We ran r2SCAN on MgZn$_2$Ga (space group Cmcm) and found that its computed bandgap energy is 0.00 eV. We ran r2SCAN+rVV10 on Ba$_3$SrS (space group Pm-3m) and found that its barium electric field gradient (EFG) asymmetry parameter is 0.00. When Zn2VN3 (space group Cmc21) is calculated with r2SCAN, the largest thickness-shear coupling k² is 1.5 %, the largest effective e$_{31}$ of a substrate-clamped film is 0.68 C/m2 and the maximum thin-film energy harvesting figure of merit is 3.0 GPa. When KNa$_4$GeAs$_3$ (space group Pnma) is calculated with r2SCAN+rVV10, the magnitude of e²qQ/h at the Ge site is 64.7 MHz and the highest nuclear quadrupole resonance frequency of germanium is 10.8 MHz. When TlPrIn$_2$I$_6$ (space group R3) is calculated with r2SCAN+rVV10, the Tl 6s orbital occupancy per atom is 2.0, the occupied Tl 6s band centre relative to the VBM is -4.53 eV, the Tl 6p orbital occupancy per atom is 0.9, the Pr 5d orbital occupancy per atom is 1.8, the In 5s orbital occupancy per atom is 2.0 and the occupied In 5s band centre relative to the VBM is -2.73 eV. We ran r2SCAN on Y4N2S3 (space group C2/m) and found that its elastic tensor component C$_{44}$ is 51.7 GPa, its elastic tensor component C$_{55}$ is 32.1 GPa, its elastic tensor component C$_{66}$ is 61.6 GPa, its elastic tensor component C$_{15}$ is -14.2 GPa, its elastic tensor component C$_{25}$ is -6.7 GPa and its elastic tensor component C$_{35}$ is -2.8 GPa. We ran SevenNet-0 (machine-learned potential) on SrCu$_3$Al$_2$ (space group P6/mmm) (remark: without LO-TO splitting) and found that its highest phonon wavenumber at q = 0 (without LO–TO splitting) is 324 cm^-1. We ran r2SCAN+U on GaAlCrF$_6$ (space group C2) and found that its elastic tensor component C$_{44}$ is 11.2 GPa, its elastic tensor component C$_{55}$ is 9.7 GPa, its elastic tensor component C$_{66}$ is 14.1 GPa, its elastic tensor component C$_{15}$ is 0.9 GPa, its elastic tensor component C$_{25}$ is -5.8 GPa and its elastic tensor component C$_{35}$ is -3.2 GPa. When K$_6$O$_2$S (space group P-31m) (1.5 GPa) is calculated with LDA, the min. optical phonon freq. at Γ (imag. as negative) is -39.49 cm^-1. We ran r2SCAN on La$_5$Ag$_2$Zn (space group I4/mcm) and found that its average volume per atom is 29.4 Å^3/atom. We ran r2SCAN+rVV10 shifted to the HSE06 gap on TlCuHgS$_2$ (space group P2/c) and found that its computed absorption onset relative to the band gap is 0.77 eV, its direct optical absorption onset E$_{onset}$ at 10 μm⁻¹ is 2.21 eV, its 589 nm absorption coefficient due to k-conserving transitions is 3.2 per μm and its ideal PCE at 0.5 μm absorber thickness (direct transitions only) is 12.1 %. When N-diniobium pentoxide (-1% biaxial strain parallel to (001)) is calculated with HSE06, the average volume per atom is 13.8 Å^3/atom. In experiments on unstrained Nb2O5 (C2/c), the volume is 11.91 Å³/atom (diffraction). We ran r2SCAN+rVV10 with HSE06 band edges on nitrogen on the arsenic site in BaAs$_2$ (space group Pc) (2a site (0.9, 0.35, 0.71), most favorable growth conditions for the defect) and found that its defect formation energy ΔH$_D$,q (q = 0, E$_F$ = E$_V$) is 1.97 eV and its defect formation energy ΔH$_D$,q (q = -2, E$_F$ = E$_V$) is 3.96 eV. We ran HSE06 on fluorine on the oxygen site neighboring a silicon vacancy in Si$_2$N$_2$O (disilicon dinitride oxide) (space group Cmc2$_1$) (remark: the host may rearrange around F_O–v_Si(+1); a lower state of v_Si(+1) may be missing; v_Si can rearrange into a lower defect) and found that its pair binding energy (positive = bound) for p-type limit, E$_F$ = E$_v$ is 2.23 eV. We ran r2SCAN+rVV10 on rhombohedral Ba$_3$P$_2$O$_8$(01-15) with a tetragonal Pt$_2$Si(112) overlayer (remark: this method failed a lab check: work of separation) and found that its ideal work of separation (W$_{sep}$) is 0.765 J/m². When ordered TiGe$_{0.5}$Si$_{1.5}$ (space group C222$_1$) is calculated with r2SCAN, the free-carrier plasma frequency is 5.2 eV, the root-mean-square Fermi velocity is 0.63 ×10⁶ m/s, the ω$_{log}$ is 27 meV, the ħω̄_2 is 31 meV, the λ⟨(ħω)²⟩ is 320 meV² and the median phonon energy weighted by α²F(ω)/ω is 29 meV. We ran HSE06 on CsSc$_5$S$_8$ (space group C2/m) and found that its computed bandgap energy is 2.54 eV. When Al$_3$NbO$_6$ (space group P6$_3$/mmc) is calculated with r2SCAN+rVV10 with independent particles and HSE06's gap, where absorption reaches 1 per μm (remark: by direct transitions alone, 0.34 eV above the indirect gap), the photon energy at which the absorption coefficient reaches 1 μm⁻¹ is 2.80 eV. When Nb2SeS (space group Pmm2) (1 + 1 superlattice) is calculated with LDA, the average volume per atom is 15.9 Å^3/atom. When the (10-10) surface of Ta2W (space group P-3m1) (7.9 Å film) is calculated with TM, the workfunction is 4.00 eV. We ran r2SCAN+rVV10 on LiAgPuBr$_6$ (space group P-31c) and found that its energy above the convex hull is 10 meV atom⁻¹, its cohesive energy of the solid is 3.29 eV per atom, its ρ$_{calc}$ is 5.43 g/cm³ and its formation enthalpy with spin-orbit coupling is -1.370 eV per atom. We ran r2SCAN+rVV10 on Y$_2$InSe (space group R-3m) and found that its Y 4d orbital occupancy per atom is 2.1, its centre of gravity of the occupied Y 4d states with respect to the Fermi energy is -2.67 eV, its In 5s orbital occupancy per atom is 1.2, its centre of gravity of the occupied In 5s states with respect to the Fermi energy is -5.48 eV, its In 5p orbital occupancy per atom is 2.3 and its centre of gravity of the occupied In 5p states with respect to the Fermi energy is -1.63 eV. When Hf(CN$_2$)$_2$ (hafnium carbodiimide) (space group Pbcn) is calculated with r2SCAN, the formation energy per atom is -0.63 eV per atom. We ran HSE06 on hydrogen at an interstitial site in BaGa$_4$O$_7$ (space group Pmn2$_1$) and found that its (+1/-1) transition level above the valence band is 4.26 eV and its (+1/-1) transition level below the conduction band is 0.32 eV. We ran r2SCAN+U on TlFe(SO$_4$)$_2$ (space group R-3) and found that its mean Bader effective charge Q$_B$ of Tl is 0.89 e, its mean Bader effective charge Q$_B$ of Fe is 2.08 e, its mean Bader effective charge Q$_B$ of S is 4.10 e and its mean Bader effective charge Q$_B$ of O is -1.40 e. We ran r2SCAN on NbRuPt$_2$ (space group P4/mmm) and found that its ρλ product along the least favorable axis is 12.9 ×10⁻¹⁶ Ω m². When Li$_2$HoIO$_6$ (space group R-3) is calculated with r2SCAN (remark: 4f levels left out), the computed smallest direct gap is 3.91 eV, the computed band-gap energy (incl. SOC) is 3.70 eV and the computed spin-orbit-corrected direct band-gap energy is 3.91 eV. When Y$_5$Ru$_2$ (space group C2/c) is calculated with r2SCAN, the ω$_{max}$(Γ) without LO-TO splitting is 190 cm^-1, the lowest optical phonon frequency is 58 cm^-1 and the frequency of Y vibrating in phase with its periodic images is 125.6 cm^-1. We ran r2SCAN+rVV10 on Rb$_2$CoPt$_2$S$_4$ (space group C2/m) and found that its electron effective mass m* is 3.30 m₀. We ran r2SCAN on Pd$_6$ZnAl (space group Cmmm) and found that its interband ε$_2$ at 3 eV is 9.7 and its interband ε$_2$ at 5 eV is 6.9. When Zr$_4$ZnCdN (space group P-1) is calculated with r2SCAN, the ρ$_{calc}$ is 7.088 g/cm³, the nearest-neighbor distance averaged over all atoms is 2.363 Å, the a-axis lattice constant is 6.063 Å, the b lattice parameter is 6.708 Å, the length of lattice vector c is 6.983 Å and the mean bond length between the N site and its 6 nearest neighbours is 2.263 Å. When cubic TbCu4Au (space group No. 216) is calculated with r2SCAN, the CIELAB lightness is 76, the color coordinate a* is -10, the yellowness (b*) is -5 and the C*$_{ab}$ is 11.